NbPO5 (P21/c, 56 atoms per cell, diffraction) | measured | unit-cell volume 789.5 Å³
NbNi3 (Pmmn, Z = 2, diffraction) | measured | unit-cell volume 99.49 Å³
SrRh2 (Fd-3m, Z = 8, powder) | measured | unit-cell volume 460.3 Å³